Computed values

When undoped Bi2O3 (phase not stated) is measured, the band gap is 2.8 eV (300 K, direct). DSH gives an As-on-Bi substitution (3-fold site) in HP-Bi2O3 (1 in 16) a theoretical maximum bandgap in the neighbourhood of the Fermi energy of 2.988 eV and a theoretical energy of the lowest unoccupied state relative to the highest occupied state of 2.988 eV. HSE06 gives a Ge-on-Al substitution (site 3 of 3) in monoclinic ordered In0.5Ga0.125Al0.375P (Pm) (1 in 6) (remark: doubtful) a theoretical maximum bandgap in the neighbourhood of the Fermi energy of 0.387 eV, a total magnetization of the cell of 0.500 Bohr magnetons and a largest on-site spin moment of 0.045 Bohr magnetons. r²SCAN gives a Tl-on-Cd substitution in rhombohedral CdCN2 (R-3m) (1 in 8) a theoretical maximum bandgap in the neighbourhood of the Fermi energy of 1.891 eV and a theoretical energy of the lowest unoccupied state relative to the highest occupied state of 0.000 eV. Experiment gives undoped LuVO4 (I41/amd) a band gap of 3.87 eV (luminescence excitation spectra). r2SCAN0 predicts that a Se-on-vanadium substitution in monoclinic LuVO4 (C2/c) (1 in 4) has a theoretical maximum bandgap in the neighbourhood of the Fermi energy of 3.233 eV, a theoretical energy of the lowest unoccupied state relative to the highest occupied state of 3.233 eV, a total magnetization of the cell of 1 Bohr magnetons and a largest on-site spin moment of 0.278 Bohr magnetons. HSE06 gives a Ge-on-Si substitution in monoclinic LiGaSi2O6 (C2/c) (1 in 8) a theoretical maximum bandgap in the neighbourhood of the Fermi energy of 6.245 eV and a theoretical energy of the lowest unoccupied state relative to the highest occupied state of 6.245 eV. HSE06 gives a Zn-on-Mn substitution in monoclinic Ac2MnNiO6 (C2/m) (1 in 4) (remark: doubtful) a theoretical maximum bandgap in the neighbourhood of the Fermi energy of 0.680 eV. HSE06 predicts that the neutral La vacancy in orthorhombic BaMgLa2O5 (Immm) (45-atom cell) has a theoretical maximum bandgap in the neighbourhood of the Fermi energy of 2.300 eV and a largest on-site spin moment of 0.586 Bohr magnetons. In the lab, undoped SiO2 (quartz, P3121) shows a band gap of 9.0 eV (approximate). PBEsol predicts that a Pt-on-Si substitution (site 1 of 2) in orthorhombic SiO2 (P212121) (6.25% Pt) has a theoretical maximum bandgap in the neighbourhood of the Fermi energy of 2.844 eV and a theoretical energy of the lowest unoccupied state relative to the highest occupied state of 0.384 eV. HSE06 predicts that the neutral Mg vacancy in tetragonal BaMg2P2 (I4/mmm) (45-atom cell) has a theoretical maximum bandgap in the neighbourhood of the Fermi energy of 1.226 eV. r²SCAN predicts that a neutral Se vacancy (site 2 of 3) in Mg2Zn4Se3Te3 (Cm) (36-atom cell) has a theoretical maximum bandgap in the neighbourhood of the Fermi energy of 1.695 eV and a theoretical energy of the lowest unoccupied state relative to the highest occupied state of 1.695 eV. B3PW91 gives Rb substituting for Cs (8-fold site) in Cs3MnH5 (I4/mcm) (1 in 12) a theoretical maximum bandgap in the neighbourhood of the Fermi energy of 3.640 eV, a theoretical energy of the lowest unoccupied state relative to the highest occupied state of 3.640 eV, a total magnetization of the cell of 20 Bohr magnetons and a largest on-site spin moment of 4.383 Bohr magnetons. RS-DDH predicts that a Se-on-S substitution (6-fold site) in orthorhombic BaHfS3 (Cmmm) (1 in 18) has a theoretical maximum bandgap in the neighbourhood of the Fermi energy of 1.670 eV and a theoretical energy of the lowest unoccupied state relative to the highest occupied state of 1.670 eV. HSE06 gives an In-on-Hg substitution in a sheet of HgI2 (1 in 8) a theoretical maximum bandgap in the neighbourhood of the Fermi energy of 2.164 eV and a theoretical energy of the lowest unoccupied state relative to the highest occupied state of 0.000 eV. In experiments on undoped In0.5Ga0.25Al0.25P (alloy, F-43m), the band gap is 2.25 eV (disordered alloy, at direct-indirect crossover composition). LDA gives a S-on-P substitution (next to 2 Ga and 2 In) in orthorhombic ordered In0.5Ga0.25Al0.25P (Amm2) (1 in 24) a theoretical maximum bandgap in the neighbourhood of the Fermi energy of 0.793 eV and a theoretical energy of the lowest unoccupied state relative to the highest occupied state of 0.000 eV. r²SCAN predicts that a neutral Mn-on-Te antisite (7-fold site) in K6MnTe4 (P63mc) (44-atom cell) (remark: doubtful: the moment doesn't fit the electron count, so bands are partly filled on this k-mesh) has a theoretical maximum bandgap in the neighbourhood of the Fermi energy of 1.195 eV and a theoretical energy of the lowest unoccupied state relative to the highest occupied state of 0.000 eV. HSE06 predicts that Cd substituting for Zn (site 1 of 2) in HgZn3S4 (Pmn21) (1 in 12) has a theoretical maximum bandgap in the neighbourhood of the Fermi energy of 2.346 eV and a theoretical energy of the lowest unoccupied state relative to the highest occupied state of 2.346 eV.